At the HSE06+D3 level, PbCdBr2I2 (space group C2/m) shows a lattice constant a of 15.42 Å, a lattice constant b of 4.331 Å, a lattice constant c of 7.614 Å, a density of 5.458 g/cm³, a mean distance to the nearest neighbour of 2.927 Å and a β of the conventional cell of 118.7 °.
At the r2SCAN meta-GGA level, the Si_B defect (site 2 of 2) in Al2B3N5 (space group I-4m2) (6.67% Si) shows a lattice constant a of 2.761 Å, a lattice constant c of 20.17 Å, a mean distance from the doped site to its 4 nearest neighbours of 1.749 Å and a change in volume per atom of 1.699 %.
According to r2SCAN meta-GGA, CdHg2Zn3S6 (space group P3m1) has a lattice constant a of 3.970 Å and a lattice constant c of 19.82 Å.
At the r2SCAN meta-GGA level, In substituting for Ru in WMoRuIr (space group Pmmm) (1 in 8) shows a lattice constant a of 3.879 Å, a lattice constant b of 3.915 Å, a lattice constant c of 3.929 Å, a mean distance from the doped site to its 12 nearest neighbours of 2.851 Å and a change in volume per atom of 1.282 %.
According to r2SCAN meta-GGA, Ca6ZrSe8 (space group Fm-3m) (+2.4% biaxial strain in the (111) plane) has a lattice constant a of 11.90 Å, a density of 3.799 g/cm³, a mean distance to the nearest neighbour of 2.862 Å, a shortest distance from Zr to its first shell of neighbours of 2.743 Å, a longest distance from Zr to its first shell of neighbours of 2.743 Å and a strain normal to the (111) plane of -1.700 %.
According to HSE06 hybrid DFT, Pt2Al3 (space group P-3m1) has a lattice constant a of 4.220 Å and a lattice constant c of 5.159 Å. Experiment gives it a = 4.209 Å (hexagonal).
According to HSE06+D3, CaAgTeI (space group R-3m) has a lattice constant a of 4.555 Å, a lattice constant c of 43.90 Å, a density of 5.084 g/cm³ and a mean distance to the nearest neighbour of 2.996 Å.
According to r2SCAN meta-GGA, Ge2SnTe4 (space group C2/m) has a lattice constant a of 15.96 Å, a lattice constant b of 4.107 Å, a lattice constant c of 7.249 Å, a density of 6.043 g/cm³, a mean distance to the nearest neighbour of 2.907 Å and a β of the conventional cell of 116.4 °.
At the HSE06+D3 level, uraninite (UO2) shows a lattice constant a of 5.419 Å. Measurements on it find a = 5.47 Å (cubic).
According to HSE06 hybrid DFT, Rb2Al2BiAsH2 (space group Pm) (-2.4% uniaxial strain along [010]) has a lattice constant a of 7.032 Å, a lattice constant b of 12.60 Å, a lattice constant c of 7.444 Å, a density of 4.115 g/cm³, a mean distance to the nearest neighbour of 2.170 Å and a shortest distance from Al to its first shell of neighbours of 1.657 Å.
At the r2SCAN meta-GGA level, ZrMoSi (space group Fmmm) shows a lattice constant a of 5.356 Å, a lattice constant b of 5.359 Å, a lattice constant c of 14.37 Å, a density of 6.934 g/cm³, a mean distance to the nearest neighbour of 2.696 Å and a mean distance from Mo to its 8 nearest neighbours of 2.674 Å.
At the r2SCAN meta-GGA level, the Ru_Nb defect (7-fold site) in Nb5Se4 (space group I4/m) (1 in 15) shows a lattice constant a of 9.886 Å, a lattice constant c of 3.473 Å, a mean distance from the doped site to its 7 nearest neighbours of 2.683 Å and a change in volume per atom of -0.487 %.
According to r2SCAN meta-GGA, Pd4AuCuSn2 (space group Pmmm) (-4.5% biaxial strain in the (001) plane) has a lattice constant a of 3.769 Å, a lattice constant b of 3.822 Å, a lattice constant c of 8.721 Å, a density of 12.21 g/cm³, a mean distance to the nearest neighbour of 2.691 Å and a shortest distance from Sn to its first shell of neighbours of 2.698 Å.
At the rev-vdW-DF2 level, TlAsS2 (space group P21/c) shows a lattice constant a of 6.120 Å, a lattice constant b of 11.420 Å, a lattice constant c of 12.374 Å and a cell angle β of 104.71 degrees.
At the HSE06 hybrid DFT level, Sr2CuGaO3S (space group P4/nmm) shows a lattice constant a of 3.867 Å, a lattice constant c of 15.79 Å, a density of 5.466 g/cm³, a mean distance to the nearest neighbour of 2.187 Å, a shortest distance from O to its first shell of neighbours of 1.874 Å and a longest distance from O to its first shell of neighbours of 1.969 Å. As measured, it has a = 3.864 Å (powder XRD).
According to r2SCAN meta-GGA, Ag3Cu4 (space group I4/mmm) (-1% biaxial strain in the (001) plane) has a lattice constant a of 2.852 Å, a lattice constant c of 24.06 Å, a density of 9.809 g/cm³, a mean distance to the nearest neighbour of 2.586 Å, a shortest distance from Ag to its first shell of neighbours of 2.692 Å and a longest distance from Ag to its first shell of neighbours of 3.204 Å.
According to r2SCAN meta-GGA, Cl substituting for Se (site 1 of 2) in Cd2HgSeTe2 (space group P3m1) (1 in 6) has a lattice constant a of 4.597 Å, a lattice constant c of 22.00 Å, a mean distance from the doped site to its 4 nearest neighbours of 2.912 Å and a change in volume per atom of 1.234 %.
According to r2SCAN meta-GGA, YCuP (space group P6_3/mmc) has a lattice constant a of 3.900 Å and a lattice constant c of 7.955 Å.
At the SCAN level, Ba(IO3)2·H2O (space group C2/c) shows a lattice constant a of 13.138 Å, a lattice constant b of 7.976 Å, a lattice constant c of 9.016 Å and a cell angle β of 131.36 degrees. As measured, Ba(IO3)2·H2O (C2/c) has b = 7.981 Å (single crystal, 295 K, single-crystal X-ray diffraction, on the paper's own axes).
According to r²SCAN+D3(BJ), As4Se5 (space group P2_1/m) has a lattice constant a of 7.480 Å, a lattice constant b of 8.240 Å, a lattice constant c of 8.301 Å, a density of 4.597 g/cm³, a mean distance to the nearest neighbour of 2.394 Å and a β of the conventional cell of 101.3 °.
According to r2SCAN meta-GGA, CsKWO2F4 (space group Cm) has a lattice constant a of 10.93 Å, a lattice constant b of 5.966 Å, a density of 4.751 g/cm³, a mean distance to the nearest neighbour of 2.101 Å, a β of the conventional cell of 91.44 ° and a shortest distance from O to its first shell of neighbours of 1.792 Å.
At the r2SCAN meta-GGA level, Zn3SSeTe (space group Cm) shows a lattice constant a of 13.42 Å, a lattice constant b of 4.053 Å, a lattice constant c of 5.703 Å, a density of 5.141 g/cm³, a mean distance to the nearest neighbour of 2.411 Å and a mean distance from Zn to its 4 nearest neighbours of 2.482 Å.
At the r2SCAN meta-GGA level, orthorhombic BeSiN2 (space group Pna2_1) (-0.8% biaxial strain in the (001) plane) shows a lattice constant a of 4.931 Å, a lattice constant b of 5.696 Å, a lattice constant c of 4.684 Å, a density of 3.288 g/cm³, a mean distance to the nearest neighbour of 1.734 Å and a shortest distance from Be to its first shell of neighbours of 1.747 Å. In the lab, BeSiN2 (Pna21) shows a = 2.869, c = 4.668 Å (mean value; basic cell, superstructure ignored, on the paper's own axes). In the lab, unstrained BeSiN2 (Pna21) shows a density of 3.24 g/cm³ (298 K, X-ray).
At the r²SCAN0 level, spinel LiTi2O4 (space group Fd-3m) shows a lattice constant a of 8.407 Å. Experiment gives it a = 8.405 Å (spinel, 300 K).
At the HSEsol level, YbIn3 (space group Pm-3m) shows a lattice constant a of 4.599 Å. As measured, it has a = 4.616 Å (diffraction).
According to HSE06 hybrid DFT, Rb2LiNF6 (space group Fm-3m) has a lattice constant a of 8.085 Å, a density of 3.844 g/cm³ and a mean distance to the nearest neighbour of 2.068 Å.
According to r2SCAN meta-GGA, TiMoGe (space group Pnma) (+2% uniaxial strain along [010]) has a lattice constant a of 6.734 Å, a lattice constant b of 3.466 Å, a lattice constant c of 8.187 Å, a density of 7.525 g/cm³, a mean distance to the nearest neighbour of 2.574 Å and a shortest distance from Ge to its first shell of neighbours of 2.536 Å.
At the r2SCAN meta-GGA level, Zr3Co4Ge2Si2 (space group Immm) shows a lattice constant a of 3.776 Å, a lattice constant b of 6.497 Å and a lattice constant c of 12.83 Å.
At the r2SCAN meta-GGA level, Hg4S2SeTe (space group I-42m) shows a lattice constant a of 6.168 Å and a lattice constant c of 12.30 Å.
At the vdW-DF-cx level, jeppeite (K2Ti6O13) shows a lattice constant a of 15.566 Å, a lattice constant b of 3.794 Å, a lattice constant c of 9.114 Å and a cell angle β of 99.66 degrees.
At the r²SCAN+rVV10 level, CdI2-type GeI2 (+1.5% biaxial strain in the (0001) plane) shows a lattice constant a of 4.287 Å, a lattice constant c of 6.816 Å, a density of 4.995 g/cm³, a mean distance to the nearest neighbour of 3.014 Å, a shortest distance from Ge to its first shell of neighbours of 3.014 Å and a longest distance from Ge to its first shell of neighbours of 3.014 Å. In the lab, unstrained GeI2 (CdI2 type, P-3m1) shows a = 4.249 Å.
According to r2SCAN meta-GGA, ZrRh26 (space group Fm-3m) has a lattice constant a of 11.46 Å.